- sodium strontium niobium oxide (NaSr4Nb3O12) [R-3, rhombohedral]: DD-r2SCANH with spin-orbit coupling calculated band gap 5.31 eV
- rock-salt ZrN [Fm-3m]: GGA-PBEsol elastic tensor component C44 120.4 GPa, isotropic Poisson ratio (VRH) 0.255, longitudinal sound velocity vl (polycrystalline) 8.060 km s⁻¹, transverse wave speed cT in a polycrystalline solid 4.620 km s⁻¹, Debye temperature (elastic) 671.0 K [measured: C44 138 GPa (rock salt), Poisson's ratio 0.25, Debye temperature 515 K (B1, calorimetric, computed per mole of metal atoms, not per mole of all atoms, low-temperature specific heat)]
- barium magnesium molybdenum oxide (Ba2MgMoO6) [Fm-3m, cubic]: HSE calculated smallest direct gap 3.62 eV, density 6.19 g cm⁻³ [measured: band gap 2.7 eV (powder, diffuse reflectance)]
- palladium selenate [C2/c, monoclinic]: HSE calculated smallest direct gap 3.46 eV